| formula | space group | case | functional | cell volume per atom [Å³/atom] | experimental value |
|---|---|---|---|---|---|
| paraelectric lithium tantalate | - | - | r²SCAN | 10.6 | LiTaO3 (R3c): volume = 10.57 Å³/atom (293 K, diffraction) |
| ZrTlAg3S4 | P-43m | -0.5% biaxial strain in the (001) plane | GGA-PBEsol | 25.8 | - |